With r²SCAN, we obtain for monoclinic CsSiPTe (Cc) an electronic permittivity by r2SCAN of 5.17.
Calculations on tetragonal Ag5FBr4 (I4/mmm) (pressurized to 1.5 GPa) with GFN1-xTB (tight binding) yield a computed smallest direct gap of 1.767 eV.
With r²SCAN, we obtain for moganite (SiO2) a volume of 13 Å³ per atom. When it is measured, the volume is 12.67 Å³/atom (298 K, diffraction).
With r²SCAN, we obtain for the (20-21) face of hexagonal PdPtSi3 (P63mc) a surface energy of 1.2 J/m².